First-principles data

| compound | space group | system | functional | remark | calculated band gap Eg [eV] | measured |
|---|---|---|---|---|---|---|
| HgSb2 | R-3m | - | HSE06+D3 | - | 0.00 | - |
| InGaTeS5 | P1 | - | GW (G0W0@HSE06) | - | 3.43 | - |
| Ag4MgPd4 | I4/mmm | +3% biaxial strain in the (110) plane, other dimensions held | PBEsol | - | 0.00 | - |
| RbAgSrCl4 | P21/m | - | HSE06 | - | 4.65 | - |
| AgBa2IrO6 | Fm-3m | - | HSE06 | - | 0.00 | - |
| BaCa3O4 | Cmmm | - | r²SCAN+rVV10 | - | 3.22 | - |
| AuNd3O | Cmcm | - | r2SCAN | 4f levels left out | 0.00 | - |
| La2O9Ti3 | I23 | - | HSE06 | - | 3.46 | - |
| Ag3BiSe3 | R3c | - | r²SCAN+rVV10 | - | 0.65 | - |
| Ti2Pt2AlSb | I-42d | - | DD-RSH-CAM | - | 1.19 | - |
| In2AsP | I-42d | - | GW (G0W0@r²SCAN) | - | 0.89 | - |
| KYBeF6 | P21/m | - | DD-RSH-CAM with spin-orbit coupling | - | 14.11 | - |
| BaGd2Se6 | Immm | - | HSE06 | - | 0.59 | - |
| CuNi2Te3 | P21/m | - | HSE06 | - | 0.00 | - |
| CoS6V2 | C2/m | on the lattice of MnV2S6 | LDA | - | 0.00 | - |
| rock-salt cadmium(II) sulfide | Fm-3m | +1% biaxial strain in the (001) plane | SCAN0 | - | 2.05 | unstrained CdS (P63mc): band gap 2.58 eV (at 1.3 K) |